First-principles data

According to r2SCAN, Sr3CuZn3 (space group C2/m) has an energy above hull of 24 meV/atom, a cohesive energy of 2.12 eV/atom, a states at Fermi level of 0.70 per eV per atom, an unenhanced Sommerfeld coefficient of 11.55 mJ/(mol K²) and a density of 4.52 g/cm³.

According to r2SCAN, La4AgC (space group C2/c) has an energy above hull of 71 meV/atom, a cohesive energy of 4.50 eV/atom, a states at Fermi level of 0.78 per eV per atom, an unenhanced Sommerfeld coefficient of 11.10 mJ/(mol K²) and a density of 6.50 g/cm³.

When Sn3 Y1 (Pm-3m) is measured, the formation enthalpy is -209.2 kJ/mol (calorimetry). At the r2SCAN level, Sn3 Y1 (space group No. 63) shows an energy above hull of 4 meV/atom, a cohesive energy of 3.95 eV/atom, a states at Fermi level of 0.33 per eV per atom, an unenhanced Sommerfeld coefficient of 3.08 mJ/(mol K²), a density of 6.90 g/cm³ and a formation energy with spin-orbit coupling of -0.476 eV/atom.

At the r2SCAN level, La1 Sn1 Zn1 (space group No. 194) shows an energy above hull of 45 meV/atom, a cohesive energy of 3.61 eV/atom, a states at Fermi level of 0.65 per eV per atom, an unenhanced Sommerfeld coefficient of 4.62 mJ/(mol K²), a density of 6.77 g/cm³ and a formation energy with spin-orbit coupling of -0.727 eV/atom.

According to r2SCAN, Co4 La11 Mg9 (space group No. 65) has an energy above hull of 59 meV/atom, a cohesive energy of 3.28 eV/atom, a states at Fermi level of 0.71 per eV per atom, an unenhanced Sommerfeld coefficient of 40.3 mJ/(mol K²) and a density of 4.83 g/cm³.

According to r2SCAN, Ga5 Ge1 Rh6 (space group No. 65) has an energy above hull of 54 meV/atom, a cohesive energy of 4.87 eV/atom, a states at Fermi level of 0.36 per eV per atom, an unenhanced Sommerfeld coefficient of 10.2 mJ/(mol K²) and a density of 10.53 g/cm³.

At the r2SCAN level, Ge1 La2 Si3 (space group No. 25) shows an energy above hull of 51 meV/atom, a cohesive energy of 4.96 eV/atom, a states at Fermi level of 0.60 per eV per atom, an unenhanced Sommerfeld coefficient of 8.46 mJ/(mol K²) and a density of 5.38 g/cm³.

Experimentally, LaTl3 (Pm-3m) has a formation enthalpy of -0.468 eV/atom (AuCu3 type, 298 K, calorimetry). At the r2SCAN level, L12 LaTl₃ (space group No. 221) shows an energy above hull of 0.0 meV/atom, a cohesive energy of 2.97 eV/atom, a states at Fermi level of 0.54 per eV per atom, an unenhanced Sommerfeld coefficient of 5.08 mJ/(mol K²), a density of 10.86 g/cm³ and a formation energy with spin-orbit coupling of -0.473 eV/atom.

According to r2SCAN, As1 S3 Si2 Y6 (space group No. 12) has an energy above hull of 24 meV/atom, a cohesive energy of 5.58 eV/atom, a states at Fermi level of 0.18 per eV per atom, an unenhanced Sommerfeld coefficient of 5.0 mJ/(mol K²) and a density of 4.52 g/cm³.

According to r²SCAN+U, RbAg4Cu3F12 (space group Im-3) has an energy above hull of 40 meV/atom, a states at Fermi level of 0.29 per eV per atom, an unenhanced Sommerfeld coefficient of 14.0 mJ/(mol K²) and a density of 5.32 g/cm³.

At the r²SCAN+rVV10 level, BaAlAs2 (space group Immm) shows an energy above hull of 98 meV/atom, a cohesive energy of 3.94 eV/atom, a states at Fermi level of 0.25 per eV per atom, an unenhanced Sommerfeld coefficient of 2.36 mJ/(mol K²) and a density of 4.90 g/cm³.

According to r2SCAN, LaCu2Al2 (space group I4/mmm) has an energy above hull of 19 meV/atom, a cohesive energy of 4.20 eV/atom, a states at Fermi level of 0.56 per eV per atom, an unenhanced Sommerfeld coefficient of 6.65 mJ/(mol K²) and a density of 5.70 g/cm³.

At the r2SCAN level, La1 Mg1 Zn17 (space group No. 160) shows an energy above hull of 58 meV/atom, a cohesive energy of 1.77 eV/atom, a states at Fermi level of 0.22 per eV per atom, an unenhanced Sommerfeld coefficient of 9.7 mJ/(mol K²) and a density of 7.04 g/cm³.

According to r2SCAN, NbRhZn2 (space group Pmmn) has an energy above hull of 102 meV/atom, a cohesive energy of 4.02 eV/atom, a states at Fermi level of 0.27 per eV per atom, an unenhanced Sommerfeld coefficient of 2.56 mJ/(mol K²) and a density of 9.12 g/cm³.

According to r2SCAN, YTi2Pt2 (space group I4/mmm) has an energy above hull of 53 meV/atom, a cohesive energy of 5.94 eV/atom, a states at Fermi level of 0.76 per eV per atom, an unenhanced Sommerfeld coefficient of 8.90 mJ/(mol K²), a density of 9.64 g/cm³ and a formation energy with spin-orbit coupling of -0.977 eV/atom.

At the r2SCAN level, Fe1 Nb6 Ni1 (space group No. 200) shows an energy above hull of 56 meV/atom, a cohesive energy of 6.00 eV/atom, a states at Fermi level of 0.97 per eV per atom, an unenhanced Sommerfeld coefficient of 18.32 mJ/(mol K²) and a density of 8.47 g/cm³.

At the r2SCAN level, C4 Nb3 Ta2 (space group No. 12) shows an energy above hull of 33 meV/atom, a cohesive energy of 7.97 eV/atom, a states at Fermi level of 0.28 per eV per atom, an unenhanced Sommerfeld coefficient of 5.85 mJ/(mol K²), a density of 10.37 g/cm³ and a formation energy with spin-orbit coupling of -0.672 eV/atom.

According to r2SCAN, Fe4CoIr7 (space group P-3m1) has an energy above hull of 92 meV/atom, a cohesive energy of 6.16 eV/atom, a states at Fermi level of 0.92 per eV per atom, an unenhanced Sommerfeld coefficient of 26.0 mJ/(mol K²), a density of 16.83 g/cm³ and a formation energy with spin-orbit coupling of -0.061 eV/atom.

According to r2SCAN, Sc2RhPtAl4 (space group Amm2) has an energy above hull of 38 meV/atom, a cohesive energy of 5.15 eV/atom, a states at Fermi level of 0.54 per eV per atom, an unenhanced Sommerfeld coefficient of 10.08 mJ/(mol K²), a density of 5.99 g/cm³ and a formation energy with spin-orbit coupling of -0.951 eV/atom.

According to r2SCAN, Na4PdPtH4 (space group P4/mmm) has an energy above hull of 1 meV/atom, a cohesive energy of 2.69 eV/atom, a states at Fermi level of 0.06 per eV per atom, an unenhanced Sommerfeld coefficient of 1.4 mJ/(mol K²), a density of 4.66 g/cm³ and a formation energy with spin-orbit coupling of -0.335 eV/atom.

According to r2SCAN, Ag3 Ge1 Sc2 Se6 (space group No. 12) has an energy above hull of 79 meV/atom, a cohesive energy of 3.85 eV/atom, a states at Fermi level of 0.21 per eV per atom, an unenhanced Sommerfeld coefficient of 6.0 mJ/(mol K²) and a density of 6.12 g/cm³.

At the r2SCAN level, Au1 Ca2 N1 (space group No. 63) shows an energy above hull of 0.0 meV/atom, a cohesive energy of 4.01 eV/atom, a states at Fermi level of 0.08 per eV per atom, an unenhanced Sommerfeld coefficient of 0.72 mJ/(mol K²), a density of 6.15 g/cm³ and a formation energy with spin-orbit coupling of -0.908 eV/atom.

According to r²SCAN+U+rVV10, Br6 Cu1 Pu1 Rb1 (space group No. 15) has an energy above hull of 67 meV/atom, a states at Fermi level of 0.57 per eV per atom, an unenhanced Sommerfeld coefficient of 12.06 mJ/(mol K²), a density of 4.61 g/cm³ and a formation energy with spin-orbit coupling of -1.414 eV/atom.

At the r2SCAN level, Ba4Au2Zn (space group Cm) shows an energy above hull of 34 meV/atom, a cohesive energy of 2.84 eV/atom, a states at Fermi level of 0.75 per eV per atom, an unenhanced Sommerfeld coefficient of 12.39 mJ/(mol K²), a density of 6.10 g/cm³ and a formation energy with spin-orbit coupling of -0.491 eV/atom.

At the r2SCAN level, Ba1 P1 Pd1 (space group No. 198) shows an energy above hull of 0.0 meV/atom, a cohesive energy of 4.28 eV/atom, a states at Fermi level of 0.31 per eV per atom, an unenhanced Sommerfeld coefficient of 2.16 mJ/(mol K²) and a density of 6.35 g/cm³.

According to r2SCAN, Ca5 Mg4 Rh4 (space group No. 87) has an energy above hull of 39 meV/atom, a cohesive energy of 3.35 eV/atom, a states at Fermi level of 0.38 per eV per atom, an unenhanced Sommerfeld coefficient of 11.6 mJ/(mol K²) and a density of 4.08 g/cm³.

According to r2SCAN, Fe4 Pd5 Rh4 (space group No. 87) has an energy above hull of 75 meV/atom, a cohesive energy of 4.78 eV/atom, a states at Fermi level of 0.67 per eV per atom, an unenhanced Sommerfeld coefficient of 20.5 mJ/(mol K²) and a density of 10.65 g/cm³.

At the r2SCAN level, Cr1 Ni12 Ti3 (space group No. 123) shows an energy above hull of 23 meV/atom, a cohesive energy of 4.91 eV/atom, a states at Fermi level of 0.57 per eV per atom, an unenhanced Sommerfeld coefficient of 21.3 mJ/(mol K²) and a density of 8.26 g/cm³.

At the r2SCAN level, Zr6MoBi2 (space group P-62m) shows an energy above hull of 14 meV/atom, a cohesive energy of 5.22 eV/atom, a states at Fermi level of 0.59 per eV per atom, an unenhanced Sommerfeld coefficient of 12.51 mJ/(mol K²), a density of 8.57 g/cm³ and a formation energy with spin-orbit coupling of -0.271 eV/atom.

According to r2SCAN, Co2AsP (space group P21/m) has an energy above hull of 63 meV/atom, a cohesive energy of 4.27 eV/atom, a states at Fermi level of 0.31 per eV per atom, an unenhanced Sommerfeld coefficient of 2.92 mJ/(mol K²) and a density of 7.56 g/cm³.

At the r2SCAN level, Cr1 Mn8 Sc3 (space group No. 1) shows an energy above hull of 58 meV/atom, a cohesive energy of 3.50 eV/atom, a states at Fermi level of 0.69 per eV per atom, an unenhanced Sommerfeld coefficient of 19.6 mJ/(mol K²) and a density of 5.18 g/cm³.

At the r2SCAN level, Cr1 Ga1 Nb1 (space group No. 38) shows an energy above hull of 127 meV/atom, a cohesive energy of 4.41 eV/atom, a states at Fermi level of 0.65 per eV per atom, an unenhanced Sommerfeld coefficient of 4.59 mJ/(mol K²) and a density of 7.88 g/cm³.